{"compound": "BaMo2O2(P2O7)2", "space_group": "P21/c", "method": "r2SCAN+U", "bulk modulus K [GPa]": 69}
{"compound": "kyanite-type Al2GeO5", "system": "point defect Va_Al, site 2i at 0.04 0.32 0.3, in the growth that favours it most", "method": "r2SCAN with HSE06 band edges", "remark": "further charges may be stable", "formation energy with the Fermi level at midgap [eV]": 3.71}
{"compound": "GeTeSe", "space_group": "C2/m", "system": "at 600 K", "method": "r2SCAN+rVV10", "lattice contribution to the b-axis thermal conductivity [W m-1 K-1]": 2.5}
{"compound": "Tm2MoO6", "space_group": "C2/c", "observed": "volume 12.45 Å³/atom (diffraction)", "method": "r2SCAN", "mean atomic volume [Å3/atom]": 12.2}